ZnPt6Pd [P4/mmm] was studied in r²SCAN, where its mean Pd Bader volume equals 13.6 Å³, its mean Pt Bader volume equals 16.1 Å³ and its mean Zn Bader volume equals 9.6 Å³.
Within r²SCAN, Pt5NiMn4 [Pmmm] is found to have a manganese 3d density of states at the Fermi energy per eV per manganese atom of 0.17, a nickel 3d density of states at the Fermi energy per eV per nickel atom of 1.60 and a platinum 5d density of states at the Fermi energy per eV per platinum atom of 0.32.
Within r2SCAN with HSE06 band edges, interstitial H in TiSn9O20 [C2/m] (in the growth that favours it most) (remark: further charges may be stable) is found to have an E_form at the VBM (q = +1) of -2.06 eV and an E_form at the VBM (q = 0) of 0.77 eV.
N on O's site in BaGa2Si2O8 [C2/c] (site 8f at 0.14 0.12 0.73, in the growth that favours it most) was studied in r2SCAN with HSE06 band edges, where its E_form at the VBM (q = +1) equals 1.19 eV, its E_form at the VBM (q = 0) equals 2.62 eV and its E_form at the VBM (q = -1) equals 5.77 eV.
Within r2SCAN+rVV10, C22H26CdN4O6 [C2] is found to have a distance to the convex hull of 134 meV per atom, an atomization energy per atom of 4.85 eV per atom and a D_calc of 1.72 g cm⁻³.
Within r2SCAN+rVV10 with HSE06 band edges, Y vacancy in Y2Se3 [Fddd] (site 16g at 0.12 0.12 0.38, in the growth that favours it most) (remark: further charges may be stable) is found to have an E_form at the VBM (q = +1) of 2.50 eV, an E_form at the VBM (q = -1) of 3.90 eV, an E_form at the VBM (q = -2) of 4.65 eV and an E_form at the VBM (q = -3) of 5.71 eV.
Within PET-MAD-S 1.6 (machine-learned potential), AlBAs2 [P-4m2] (-0.75% (001) biaxial strain) is found to have a lowest ω_opt(Γ) (< 0 if imaginary) of 90.08 cm⁻¹.
Within r2SCAN+rVV10, P63/mmc Ti2AlC(0001) on Pnma GeSe(100) is found to have a shortest distance across the interface of 2.46 Å and an interfacial dipole shift of 1.13 eV.
Within r²SCAN, Fe5Hf [F-43m] is found to have a closest Fe–Fe contact distance of 2.41 Å and a minimum hafnium–iron bond distance d_min of 2.84 Å.
HgAgPSe4 [Pc] was studied in rMS-RPBEl (remark: doubtful: it includes the strain energy of another functional's geometry), where its enthalpy of formation equals -0.07 eV per atom.
Within r²SCAN, ordered Hf0.75Zr0.125Ti0.125 [Amm2] is found to have a minimum hafnium–titanium bond distance d_min of 3.09 Å, a closest Hf–Hf contact distance of 3.10 Å and a minimum zirconium–titanium bond distance d_min of 3.10 Å.
PtCe [Cmcm] was studied in BEEF-vdW, where its length of lattice vector a equals 3.877 Å, its cell length b equals 11.168 Å and its unit cell dimension c equals 4.491 Å. Experiment gives it a = 3.884, b = 10.845, c = 4.516 Å (diffraction, on the paper's own axes).
Within rVV10, CH2ClI [Pna21] (-0.5% (001) biaxial strain) is found to have a theoretical smallest direct gap of 3.094 eV.
Within PBEsol with spin–orbit coupling, TiP-type HfP is found to have a highest phonon energy ħω_max of 51 meV.
15R-ZnS (+2.25% shear deformation between [1-100] and [11-20]) was studied in M05, where its theoretical smallest direct gap equals 4.318 eV. In the lab, unstrained ZnS (sphalerite, F-43m) shows a band gap of 3.7 eV (0 K).
Within a model fitted to full electron-phonon transport (PBEsol, on bands fitted to HSE06's, with spin-orbit coupling), CdLaAsO [P4/nmm] (carriers: holes) is found to have an optimal orientation-averaged p-type S²σ from a model fitted to full e-ph matrix elements of 4.0 μW/(cm K²).
KAlMo2O8 [P-3m1] was studied in r²SCAN, where its ⟨q_Bader⟩(K) equals 0.89 e, its ⟨q_Bader⟩(Al) equals 2.62 e, its ⟨q_Bader⟩(Mo) equals 2.76 e and its ⟨q_Bader⟩(O) equals -1.13 e.
InGaP2(110) with an YB12 overlayer was studied in r²SCAN, where its interface energy equals 1.59 J/m^2.
AuSrBaP [F-43m] was studied in r2SCAN+rVV10, where its cv at 298 K equals 0.215 J/g·K.
Mo2B2O9 [P21/c] was studied in r²SCAN, where its enthalpy of formation equals -2.22 eV per atom.
YSi2TaO8 [I-4m2] was studied in r²SCAN (remark: without LO-TO splitting), where its ω_max(Γ) equals 1070 cm⁻¹.
LiFeVP4O14 [P1] was studied in r2SCAN+U, where its depth of the opposite-spin VBM below the overall VBM equals 0.55 eV and its opposite-spin conduction band edge above the CBM equals 0.85 eV.
Within r²SCAN, a neutral N vacancy in Li6WN4 [P42/nmc] (N-rich) is found to have a defect formation enthalpy ΔHf of 4.24 eV.
Within r2SCAN+U+rVV10, Fe2Sb4O9C4F24 [C2] is found to have an average volume per atom of 15.5 Å³ per atom.